| compound | symmetry | case | measured | functional | remark | net magnetic moment μ [μB/atom] |
|---|---|---|---|---|---|---|
| TiVW4 | #12 | - | - | r2SCAN | - | 0.10 |
| SrNi2(PO4)2·2H2O | #12 | - | - | r2SCAN+U | - | 0.00 |
| B2Ni2Ta | #139 | - | - | PBEsol | - | 0.00 |
| SbScTi | #139 | - | - | r2SCAN | - | 0.00 |
| MgRh4CoGa2 | P4/mmm | +3.6% shear strain between [001] and [110] | - | HISS | - | 0.40 |
| N3O8Ti7 | #12 | - | - | PBEsol | - | 0.00 |
| Co2IrZn | #123 | - | - | PBEsol | - | 0.92 |
| NiO4P | #88 | pressure: 6 GPa | - | PBEsol | - | 0.47 |
| Ga5NiU | #123 | - | - | PBEsol+SOC | not the ground state; doubtful | 0.09 |
| MgO7V3 | #62 | - | - | r2SCAN+U | the magnetic order is undecided | 0.00 |
| CrGa5Mn4Rh10 | #166 | - | - | r2SCAN | - | 0.00 |
| NiO6RuSr2 | #128 | - | - | r2SCAN+U | - | 0.40 |
| AlGaNi2Rh4 | #123 | - | - | r2SCAN | - | 0.51 |
| Co3Pd(100) | #139 | film thickness 3.6 Å | - | HISS | - | 1.55 |
| Ag3F6I2Pu | #12 | - | - | r2SCAN+U | - | 0.25 |
| Mo2Re2S3Te5 | P3m1 | - | - | rVV10 | - | 0.03 |
| O7P2Ta | #4 | - | - | r2SCAN | - | 0.10 |
| Nb2Ta13 | #136 | - | - | r2SCAN | - | 0.00 |
| B2 IrSc | #221 | - | - | vdW-DF3-opt2 | - | 0.00 |
| Cu3(PO4)2·H2O | #15 | - | - | r2SCAN+U | - | 0.00 |
| SrCrNpO6 | P-31c | - | - | r2SCAN | - | 0.33 |
| C8H24Ge4MnN2S10 | #82 | - | - | r2SCAN+rVV10 | - | 0.00 |
| CaNpO6Ra2 | #12 | - | - | r2SCAN+U | - | 0.00 |
| AuNiO2 | #166 | - | - | PBEsol | - | 0.21 |
| Al4Ba6O15Y2 | #5 | - | - | r2SCAN | - | 0.00 |
| FeGa2Ti2 | #127 | +3% biaxial strain in (001), no Poisson relaxation | - | OFR2 | - | 0.21 |
| Mn5Ni7 | #65 | - | - | PBEsol | doubtful | 0.46 |
| TiTaN | Pmn21 | - | - | PBEsol | - | 0.00 |
| Ca2FeMoO6 | #2 | - | Ca2FeMoO6 (P21/c): net moment 0.36 μB/atom (give or take 0.1, with Fe on 4% of the Mo sites, at 5 K, by SQUID magnetometry, on a polycrystal) | r2SCAN+U | - | 0.40 |
| ordered In1.5Ga0.5O3 | #148 | - | - | r2SCAN+rVV10 | - | 0.00 |
| FeCo9Pd2 | P3m1 | - | - | HSE03 | - | 1.85 |
| Cd2GeN4Sn | #82 | - | - | r2SCAN | - | 0.00 |